Ba3Fe2Br2O5 (I213, Z = 4, diffraction) | measured | unit cell volume 1001 Å³, or 20.86 Å³ per atom
ZnSnO3 (ilmenite, R-3, hexagonal axes, 30 atoms per cell, powder X-ray diffraction) | measured | unit cell volume 340.7 Å³, or 11.36 Å³ per atom